{"formula": "monoclinic HfZrO₄(001) [ferroelectric hafnia (100)]/Si₂N₂O(110)", "xc": "r²SCAN+rVV10 with HSE06 band edges", "valence offset (film less substrate) [eV]": -1.46, "conduction offset (film less substrate) [eV]": -2.39}
{"formula": "tetragonal Ni₂Zr", "sg": "I4/mmm", "xc": "DFT-PBEsol", "volume [Å³ per atom]": 13.9, "lab value": "Ni2Zr (Fd-3m): volume = 13.84 Å³/atom (diffraction)"}
{"formula": "TlCrI4", "sg": "C2/c", "xc": "r²SCAN+U+rVV10", "largest spin moment within a sphere [μB]": 3.18}
{"formula": "δ-germanium disulfide", "case": "Al on the Ge site", "xc": "r²SCAN+rVV10 with HSE06 band edges", "remark": "further charges may be stable", "zero phonon line (electron capture at charge 0) [eV]": 2.34, "relaxation energy (electron capture at charge 0) [eV]": 0.84, "mean phonon energy (electron capture at charge 0) [meV]": 30, "lower bound on the Huang Rhys factor (electron capture at charge 0)": 28.0, "classical barrier to nonradiative capture (electron capture at charge 0) [eV]": 0.68, "emission peak if radiative (electron capture at charge 0) [eV]": 1.51}
{"formula": "monoclinic Al₄GaP₂N₃", "sg": "C2", "xc": "r²SCAN+D3(BJ)", "mean electronic relative permittivity": 6.597, "long-wavelength refractive index (mean over directions)": 2.568}
{"formula": "cubic WTa₃", "sg": "Pm3̄n", "xc": "DFT-r2SCAN", "interband ε2 (0.5 eV)": 120, "interband ε2 (0.75 eV)": 51, "interband ε2 (1 eV)": 47, "interband ε2 (1.25 eV)": 44, "interband ε2 (1.5 eV)": 36, "interband ε2 (2 eV)": 26}
{"formula": "orthorhombic PtYGe₂", "sg": "Immm", "xc": "HSE06 + SOC", "undoped Seebeck coefficient (300 K) [μV/K]": 4, "undoped Seebeck coefficient (600 K) [μV/K]": 8, "undoped Seebeck coefficient (900 K) [μV/K]": 12}
{"formula": "orthorhombic AlHfBa", "sg": "Pmmn", "xc": "DFT-r2SCAN", "remark": "the magnetic order is undecided", "net magnetic moment [μB per atom]": 0.02}